According to r2SCAN meta-GGA, Nb5W5Mo2 (C2/m) has an energy above the convex hull of 11 meV/atom, a cohesive energy of the solid of 7.01 eV atom⁻¹, a density of states at the Fermi level of 0.49 per eV per atom, a band value of the electronic specific heat coefficient of 13.9 mJ/(mol K²), a theoretical density of 13.14 g/cm³ and a spin-orbit-corrected formation energy per atom of -0.064 eV atom⁻¹.
According to r2SCAN meta-GGA, EuMnNH2 (P4/mmm) has an energy above the convex hull of 0.0 meV/atom, a cohesive energy of the solid of 3.67 eV atom⁻¹, a density of states at the Fermi level of 0.44 per eV per atom, a band value of the electronic specific heat coefficient of 5.15 mJ/(mol K²) and a theoretical density of 7.25 g/cm³.
At the r2SCAN meta-GGA level, V6Ga2N (I4/mmm) shows an energy above the convex hull of 12 meV/atom, a cohesive energy of the solid of 4.82 eV atom⁻¹, a density of states at the Fermi level of 0.59 per eV per atom, a band value of the electronic specific heat coefficient of 12.51 mJ/(mol K²) and a theoretical density of 6.66 g/cm³.
At the r2SCAN meta-GGA level, LaNiAu (P21/c) shows an energy above the convex hull of 68 meV/atom, a cohesive energy of the solid of 4.57 eV atom⁻¹, a density of states at the Fermi level of 0.59 per eV per atom, a band value of the electronic specific heat coefficient of 4.17 mJ/(mol K²), a theoretical density of 10.59 g/cm³ and a spin-orbit-corrected formation energy per atom of -0.580 eV atom⁻¹.
At the r2SCAN meta-GGA level, Pd4AgTe (P21/m) shows an energy above the convex hull of 8 meV/atom, a cohesive energy of the solid of 3.79 eV atom⁻¹, a density of states at the Fermi level of 0.46 per eV per atom, a band value of the electronic specific heat coefficient of 6.54 mJ/(mol K²), a theoretical density of 10.69 g/cm³ and a spin-orbit-corrected formation energy per atom of -0.194 eV atom⁻¹.
At the r2SCAN meta-GGA level, Cu3Au-type ScPt3 shows an energy above the convex hull of 0.0 meV/atom, a cohesive energy of the solid of 6.39 eV atom⁻¹, a density of states at the Fermi level of 0.73 per eV per atom, a band value of the electronic specific heat coefficient of 6.92 mJ/(mol K²), a theoretical density of 16.63 g/cm³ and a spin-orbit-corrected formation energy per atom of -1.087 eV atom⁻¹. Experiment gives it a formation enthalpy of -380 kJ/mol.
According to r2SCAN meta-GGA, ZrRu2IrB (P4/mmm) has an energy above the convex hull of 0.0 meV/atom, a cohesive energy of the solid of 6.95 eV atom⁻¹, a density of states at the Fermi level of 0.27 per eV per atom, a band value of the electronic specific heat coefficient of 3.20 mJ/(mol K²), a theoretical density of 11.87 g/cm³ and a spin-orbit-corrected formation energy per atom of -0.626 eV atom⁻¹.
At the r2SCAN meta-GGA level, Y2Ni4RhGe3 (P-4m2) shows an energy above the convex hull of 70 meV/atom, a cohesive energy of the solid of 5.02 eV atom⁻¹, a density of states at the Fermi level of 0.79 per eV per atom, a band value of the electronic specific heat coefficient of 18.7 mJ/(mol K²) and a theoretical density of 7.75 g/cm³.
At the r2SCAN meta-GGA level, CoAg3Al6 (P3m1) shows an energy above the convex hull of 75 meV/atom, a cohesive energy of the solid of 3.60 eV atom⁻¹, a density of states at the Fermi level of 0.18 per eV per atom, a band value of the electronic specific heat coefficient of 4.3 mJ/(mol K²) and a theoretical density of 5.52 g/cm³.
At the r²SCAN+rVV10 level, AgIrTe4 (P2/m) shows an energy above the convex hull of 29 meV/atom, a cohesive energy of the solid of 3.64 eV atom⁻¹, a density of states at the Fermi level of 0.27 per eV per atom, a band value of the electronic specific heat coefficient of 3.78 mJ/(mol K²), a theoretical density of 8.49 g/cm³ and a spin-orbit-corrected formation energy per atom of -0.173 eV atom⁻¹.
According to r2SCAN meta-GGA, SrFe2Al10 (Cmcm) has an energy above the convex hull of 33 meV/atom, a cohesive energy of the solid of 3.82 eV atom⁻¹, a density of states at the Fermi level of 0.31 per eV per atom, a band value of the electronic specific heat coefficient of 9.5 mJ/(mol K²) and a theoretical density of 3.71 g/cm³.
According to r2SCAN meta-GGA, Cu3SbS2 (C2/m) has an energy above the convex hull of 98 meV/atom, a cohesive energy of the solid of 3.50 eV atom⁻¹, a density of states at the Fermi level of 0.51 per eV per atom, a band value of the electronic specific heat coefficient of 7.20 mJ/(mol K²), a theoretical density of 5.59 g/cm³ and a spin-orbit-corrected formation energy per atom of -0.142 eV atom⁻¹.